Formula, Space group, Functional, Remark, Result, observed
TbMn2O5, Pbam, hybrid DFT (HSE06), 4f levels left out, calculated direct band gap 3.12 eV, "band gap = 1.4 eV (orthorhombic RMn2O5 type, optical spectroscopy)"
monoclinic LiTi₂N₃, "C2/m, no. 12", hybrid DFT (HSE06), -, calculated direct band gap 1.40 eV; density 4.35 g/cm^3, -
ErPaV2O8, I-4, DFT (r2SCAN), 4f levels left out, calculated direct band gap 0.36 eV; calculated electronic band gap Eg with SOC included 0.29 eV, -
KSc3In2Se6, Cmcm, hybrid DFT (HSE06), -, calculated direct band gap 1.31 eV; calculated electronic band gap Eg with SOC included 1.13 eV, -
Cs2KAgF6, Fm-3m, hybrid DFT (HSE06), -, calculated direct band gap 3.09 eV, -
rhombohedral ThPuO₄, "R3̄m, no. 166", DFT (r2SCAN), -, calculated direct band gap 1.43 eV; calculated electronic band gap Eg with SOC included 1.17 eV, -
orthorhombic BaAl₂Se₄, "Cccm, no. 66", r2SCAN+rVV10, -, calculated direct band gap 3.59 eV, -
triclinic TaSe₂Br₂, "P1̄, no. 2", r2SCAN+rVV10, -, calculated direct band gap 1.13 eV; calculated electronic band gap Eg with SOC included 1.05 eV, -
antiperovskite Sr₃SbN, -, hybrid DFT (HSE06), -, calculated direct band gap 0.95 eV, "band gap = 1.15 eV (powder, diffuse reflectance)"
RbScW2O8, P-3m1, hybrid DFT (HSE06), -, "calculated direct band gap 5.82 eV; calculated electronic band gap Eg with SOC included 5.70 eV; calculated direct gap Eg,dir with spin-orbit coupling included 5.77 eV", -
monoclinic Hg₂ReO₅(OH), "Cm, no. 8", r2SCAN+rVV10, -, calculated direct band gap 2.76 eV; calculated electronic band gap Eg with SOC included 2.65 eV, -
Pb3(BO3)2, C2/m, r2SCAN+rVV10, -, calculated direct band gap 3.22 eV; calculated electronic band gap Eg with SOC included 2.87 eV, -
CaCoF5, C2/m, hybrid DFT (HSE06), -, calculated direct band gap 4.56 eV, -
γ-Ca2SiO4, Pnma, hybrid DFT (HSE06), -, calculated direct band gap 6.06 eV, -
CuAuIn2Se4, I-42m, hybrid DFT (HSE06), -, "calculated direct band gap 0.23 eV; calculated electronic band gap Eg with SOC included 0.17 eV; calculated direct gap Eg,dir with spin-orbit coupling included 0.17 eV", -
monoclinic AgNiSe₃, "C2/m, no. 12", hybrid DFT (HSE06), -, calculated direct band gap 0.20 eV, -
trigonal CsCrGe₂Br₈, "P3̄, no. 147", r2SCAN+U+rVV10, -, calculated direct band gap 1.76 eV, -
trigonal Pr₂SeS₂, "P3̄m1, no. 164", hybrid DFT (HSE06), 4f levels left out, calculated direct band gap 2.90 eV; calculated electronic band gap Eg with SOC included 2.71 eV, -
orthorhombic CsNa₂Y₂(BO₃)(PO₄)₂, "Cmcm, no. 63", hybrid DFT (HSE06), -, calculated direct band gap 6.76 eV; calculated electronic band gap Eg with SOC included 6.75 eV, -
trigonal CsGaMo₂O₈, "P3̄m1, no. 164", DFT (r2SCAN), -, calculated direct band gap 4.55 eV, -
MgSO3·5H2O, P1, hybrid DFT (HSE06), -, calculated direct band gap 6.69 eV, -
tetragonal BeSb₂O₆, "P4₂/mnm, no. 136", hybrid DFT (HSE06), -, "calculated direct band gap 3.46 eV; calculated electronic band gap Eg with SOC included 3.47 eV; calculated direct gap Eg,dir with spin-orbit coupling included 3.47 eV", -
Rb4Mn3Cl10, I4/mmm, hybrid DFT (HSE06), -, calculated direct band gap 5.57 eV, -
hexagonal lead telluride (PbTe), "P6₃/mmc, no. 194", r2SCAN+rVV10, -, calculated direct band gap 1.35 eV; calculated electronic band gap Eg with SOC included 0.33 eV, "PbTe (phase not stated): band gap = 0.29 eV (298 K, direct, at L, optical absorption); PbTe (rocksalt, Fm-3m): smallest direct gap = 0.32 eV (300 K)"
rhombohedral Cs₈OCl₃F₃, "R3̄m, no. 166", hybrid DFT (HSE06), -, calculated direct band gap 3.05 eV; calculated electronic band gap Eg with SOC included 2.99 eV, -
monoclinic K₃NaFeCl₆, "C2/m, no. 12", hybrid DFT (HSE06), -, calculated direct band gap 3.88 eV, -
monoclinic vanadium(III) oxyfluoride (VOF), "P2/m, no. 10", hybrid DFT (HSE06), -, calculated direct band gap 2.21 eV, -
trigonal K₃LiMo₂O₈, "P3̄m1, no. 164", DFT (r2SCAN), -, calculated direct band gap 4.91 eV, -
triclinic In₂SiSeS₂, "P1̄, no. 2", r2SCAN+rVV10, -, calculated direct band gap 1.71 eV, -
tetragonal InSb₂O₄Br, "P4/mmm, no. 123", hybrid DFT (HSE06), -, "calculated direct band gap 2.58 eV; calculated electronic band gap Eg with SOC included 1.81 eV; calculated direct gap Eg,dir with spin-orbit coupling included 2.53 eV", -
monoclinic SrVO(PO₄), "C2/c, no. 15", hybrid DFT (HSE06), -, calculated direct band gap 2.66 eV, -
orthorhombic La₄NiO₈, "Cmmm, no. 65", hybrid DFT (HSE06), -, calculated direct band gap 2.23 eV; calculated electronic band gap Eg with SOC included 2.18 eV, -